[r²SCAN] BaReH9 [P63/mmc]: bulk modulus = 34 GPa [experiment: bulk modulus = 23.9 GPa (powder, X-ray diffraction in a diamond anvil cell to 33 GPa)]
[r2SCAN+U] Ni2TiO4 [Cmmm]: bulk modulus = 145 GPa
[HSE] SrY2Se4 [P2/m]: bulk modulus = 42 GPa
[r²SCAN] CaCu2GaS4 [I-42m]: bulk modulus = 65 GPa
[DFT-LDA] Ba2SBr2 [R-3m], on the lattice of Pb2SBr2: bulk modulus = 70 GPa
[r²SCAN] PtIn [C2/m]: bulk modulus = 138 GPa
[r²SCAN] Y2GeS [R-3m]: bulk modulus = 75 GPa
[r²SCAN] Y4Al3 [P6/mmm]: bulk modulus = 62 GPa
[r²SCAN] BaCa2CuF8 [P-1]: bulk modulus = 61 GPa
[GGA-PBE] scheelite-type BaMoO4 [I41/a]: bulk modulus = 55 GPa [experiment: bulk modulus = 56 GPa (scheelite, high-pressure synchrotron powder X-ray diffraction)]
[r²SCAN] Al4GeS7 [Pmn21]: bulk modulus = 26 GPa
[r²SCAN] Os3Pd4 [C2/m]: bulk modulus = 262 GPa
[r²SCAN] Co2Pd [P-3m1]: bulk modulus = 205 GPa
[rigid-ion Morse (force field)] Ba2SrSn3O9 [Cmmm]: bulk modulus = 154 GPa
[DFT-LDA] ZrB12 [Fm-3m]: bulk modulus = 251 GPa [experiment: bulk modulus = 234 GPa (from elastic constants measured at low temperature)]
[PET-OMat-S (machine-learned potential)] Mg3Zn3S4Te2 [P3m1]: bulk modulus = 48 GPa
[r²SCAN] V3WMo [C2/m]: bulk modulus = 232 GPa
[GGA-PBEsol] PdPt3Sc4O14 [R-3m]: bulk modulus = 220 GPa
[r²SCAN] Hf4Mo3Mn5 [P-6m2]: bulk modulus = 124 GPa
[MACE-MPA-0 (machine-learned potential)] RbZnP [P63/mmc]: bulk modulus = 34 GPa
[r2SCAN+U] NiMnGe2O6 [R-3]: bulk modulus = 199 GPa
[r²SCAN] Ti2Ga5 [P4/mbm]: bulk modulus = 104 GPa
[r²SCAN] As2Te3 [I213]: bulk modulus = 1 GPa [experiment: As2Te3 (C2/m): bulk modulus = 24 GPa (powder, high-pressure X-ray diffraction)]
[r²SCAN] Ti5Mn3 [P4/mmm]: bulk modulus = 122 GPa
[r²SCAN] Ba2SrAl [P4/mmm]: bulk modulus = 14 GPa
[r²SCAN] HoAu [Cmcm]: bulk modulus = 94 GPa
[r2SCAN+rVV10] Sr2Ca3LaTe6 [C2/m]: bulk modulus = 43 GPa
[r²SCAN] BaRu2O8 [Fddd]: bulk modulus = 41 GPa
[r²SCAN] LiCa2InGe2 [Pnma]: bulk modulus = 48 GPa
[r²SCAN] HfPdAg [I4mm]: bulk modulus = 153 GPa
[r²SCAN] PbMo6Se8 [R-3]: bulk modulus = 63 GPa
[SevenNet-0+D3(BJ) (machine-learned potential)] Ga4GeSb2Te [Cm]: bulk modulus = 40 GPa